Calculated properties

Task: estimate the HSE06 fit to orders result for Ca2Mn3O8 (C2/m) (transition: either).
Answer: Curie-Weiss temperature by the fit to orders in HSE06 -9 K
Measurements on it find a Curie-Weiss temperature of -150.5 K (by magnetic susceptibility, on a polycrystal).